Calculated properties

Crystal, Symmetry, Case, Method, Remark, Result, measured
RhSn2, No. 64, -, r2SCAN, "metallic, and in good metals electrons carry most of the heat", bulk over shear modulus 2.19; longitudinal sound speed 4.50 km/s; transverse sound speed 2.40 km/s; mean sound speed 2.68 km/s; Debye temperature 291 K; minimum lattice thermal conductivity 0.69 W/(m K), -
Zr21S8(100), No. 87, Zr termination above S, r2SCAN, -, outer atoms move out from slab middle (Zr) 0.00 Å, -
BaPt2Cu, No. 166, -, r2SCAN, -, mean Bader charge (Ba) 1.34 e; mean Bader charge (Pt) -0.74 e; mean Bader charge (Cu) 0.13 e, -
TlAsTeO6, No. 149, -, r²SCAN shifted to the HSE06 gap, -, onset of direct absorption at 1 per μm 3.50 eV; calculated onset above band gap 0.27 eV; onset of direct absorption at 10 per μm 4.72 eV; direct absorption at 589 nm 0.00 per μm; efficiency of an ideal solar cell 0.5 μm thick by direct absorption 1.1 %, -
Y2C, No. 63, -, PBEsol, -, volume 22.8 Å³ per atom, Y2C (R-3m): volume 22.71 Å³/atom (diffraction)
PuPtHg, No. 63, -, r2SCAN, -, resistivity times mean free path along worst axis 24.5 ×10⁻¹⁶ Ω m², -
MgRuGe4, No. 140, -, r2SCAN, -, formation energy -0.15 eV per atom, -
SrIn2O4, No. 62, "Va_{O}, 4c (0.48, 0.25, 0.28)", r²SCAN with HSE06 band edges, further charges may be stable, emission width at 300 K (hole capture at charge +1) 0.53 eV, -
RhIn8Bi2, No. 8, -, r2SCAN, -, mean Bader basin volume (Rh) 21.0 Å³; mean Bader basin volume (In) 25.0 Å³; mean Bader basin volume (Bi) 34.1 Å³, -
Ti3IrPtIn3, P-6, -, r2SCAN, -, resistivity times mean free path along worst axis 55.2 ×10⁻¹⁶ Ω m²; spin polarisation of current 5 %, -
MgGaSbS, No. 160, -, HSE06, doubtful: two programs disagree under PBEsol, lattice constant c 20.51 Å, -
Bi2TeO6, No. 14, "Cl_{O}, 4e Wyckoff site, (x, y, z) = (0.26, 0.78, 0.1)", r²SCAN with HSE06 band edges, -, emission width at 300 K (hole capture at charge -1) 0.65 eV, -
Ba2LaInO5, No. 36, -, r2SCAN, -, strongest Raman line 523 cm-1; strongest Raman line percent of area 11; strongest Raman line efficiency 38 ×10⁻⁹ per cm per sr; total Raman efficiency 350 ×10⁻⁹ per cm per sr; mean electronic permittivity 4.15, -
Mg2FeRuGe2, No. 72, -, r2SCAN, -, field gradient Vzz (Ru) 5.36 ×10²¹ V/m²; field gradient's asymmetry (Ru) 0.90; quadrupole coupling size (Ru) 59.6 MHz; highest NQR line (Ru) 16.0 MHz; field gradient Vzz (Ge) -3.25 ×10²¹ V/m²; field gradient's asymmetry (Ge) 0.76, -
La2SiAt2, No. 164, -, HSE06, -, calculated band gap 0.57 eV, -
Ba8PdPt2In, No. 10, -, r2SCAN, -, states at the Fermi level per eV per atom of its element (Ba 5d) 0.46; states at the Fermi level per eV per atom of its element (Pd 4d) 0.029; states at the Fermi level per eV per atom of its element (Pt 5d) 0.033; states at the Fermi level per eV per atom of its element (In 5s) 0.041; states at the Fermi level per eV per atom of its element (In 5p) 0.88, -
La2Ni3CuSn4, No. 115, -, r2SCAN, -, nearest neighbours (Ni–Sn) 2.54 Å; nearest neighbours (Cu–Sn) 2.60 Å; nearest neighbours (La–Ni) 3.34 Å, -
Co2P3O10, P-1, -, r²SCAN+U, -, bulk over shear modulus 1.93; longitudinal sound speed 5.33 km/s; transverse sound speed 2.95 km/s; mean sound speed 3.29 km/s; Debye temperature 397 K; minimum lattice thermal conductivity 1.0 W/(m K), -
WSi2(001)/VFeSb(110) junction, -, -, r²SCAN+rVV10, -, shortest distance across 2.21 Å; interface dipole 0.70 eV, -
Ba2CePtO6, Fm-3m, -, r2SCAN, -, bulk modulus 153 GPa, -
Na2TlNbS4, No. 42, -, r²SCAN+rVV10 shifted to the HSE06 gap, -, refractive index at long wavelengths 2.49; electronic permittivity 6.18; refractive index at 589 nm 2.75; birefringence at long wavelengths 0.034; birefringence at 589 nm 0.066; Abbe number 5.5, -
AgAsSe2, R-3m, -, PBE, -, formation energy -0.07 eV per atom, "AgAsSe2 (phase not stated): formation enthalpy -54.4 kJ/mol (298 K, EMF)"
TaNb4VN6, No. 146, "Va_{Ta}⁰, 48-atom host supercell", BEEF-vdW, -, density of states within about 0.4 eV of the Fermi level 0.306 states/eV per atom, -
NbRhAu, No. 107, -, PET-OMat-S (machine-learned potential), without LO-TO splitting, highest zone-center phonon 189 cm⁻¹, -
MgTe2O5, Pbcn, Fe on Mg's site, r²SCAN with HSE06 band edges, further charges may be stable, transition level above valence band (+1/0) 1.54 eV; transition level below conduction band (+1/0) 1.83 eV, -
ThPo2Br2, No. 12, -, BEEF-vdW, -, density of states within about 0.2 eV of the Fermi level 0.205 states/eV per atom, -
AuAg2In, No. 47, -, PBEsol, -, "resistivity times mean free path, ρλ (mean over directions) 9.216 10⁻¹⁶ Ω m²; resistivity times mean free path, ρλ (in the basal plane) 8.823 10⁻¹⁶ Ω m²; resistivity times mean free path, ρλ (along c) 10.12 10⁻¹⁶ Ω m²; Poisson's ratio (Hill average) 0.397", -
AgPdRhF6, No. 102, -, r2SCAN, -, largest spin moment within a sphere 1.35 μB; best other order less best altermagnet -9.2 meV per magnetic atom, -
CrIr5, Cmmm, on the lattice of CrCu5, MACE-MPA-0 (machine-learned potential), without LO-TO splitting, highest zone-center phonon 311 cm⁻¹, -
PtCr2O6, No. 58, -, r²SCAN+U, -, rms displacement along one axis at 0 K (Pt) 0.025 Å; rms displacement along one axis at 0 K (Cr) 0.036 Å; rms displacement along one axis at 0 K (O) 0.051 Å, -
interface between TaPd2 and ZnO(10-10), -, -, r2SCAN, -, interface energy 0.85 J/m², -
BaGeN2, Cmce, electrons, r²SCAN with spin–orbit coupling, -, "highest power factor over relaxation time (with a coefficient of at least 100 microvolt per K, 300 K) 2.4 ×10¹⁰ W/(m K² s); highest power factor over relaxation time (with a coefficient of at least 100 microvolt per K, 600 K) 12 ×10¹⁰ W/(m K² s)", -